Simulation summary

CdZn3Se4 [P-4m2] by HSE12+SOC => computed smallest direct gap 2.196 eV [experiment: CdZn3Se4 (alloy, F-43m): band gap 2.46 eV (film, 15 K, photoluminescence)]
γ-Ge4O9Pb, uniaxial strain ∥ [100]: +2.4% by GW (G₀W₀@r2SCAN) => computed smallest direct gap 5.480 eV
La2S2Se [R-3m] by optB88-vdW => computed smallest direct gap 2.617 eV
CuAu-type CuInS2, +1.6% equibiaxial strain in (001), other strain components zero by HSE06 => computed smallest direct gap 1.139 eV, median energy of the optical transitions 6.301 eV, energy relative to the unstrained cell 4.113 meV/atom, mean in-plane stress, positive in tension 2.172 GPa [experiment: unstrained CuInS2 (chalcopyrite, I-42d): band gap 1.55 eV]
Sr4Al6O12Te [I-43m] by LAK => computed smallest direct gap 3.269 eV
tin bismuth zirconium oxide (SnBi2ZrO6) [R3], shear strain of +4.5% between the [0001] and [1-100] directions by HLE17 => computed smallest direct gap 2.853 eV
N4PScZn2 [I-4] by HSE06 => computed smallest direct gap 4.454 eV
Hf-Au-In compound HfAuIn [F-43m] by GW (G₀W₀@HSE06) => computed smallest direct gap 1.285 eV
FH2Na3 [I4/mmm] by MVS => computed smallest direct gap 5.978 eV
AsRhS [Pmn21], in the CoAsS lattice by HSE06 => computed smallest direct gap 1.611 eV, median energy of the optical transitions 4.643 eV
Cu2CdSnSeTe3 [Cm], +3% uniaxial strain along [010], other dimensions held by HSE06 => computed smallest direct gap 0.561 eV, energy relative to the unstrained cell 6.387 meV/atom, uniaxial stress, positive in tension 2.294 GPa
Ba2GeS4 [Ama2] by r2SCAN => computed smallest direct gap 3.186 eV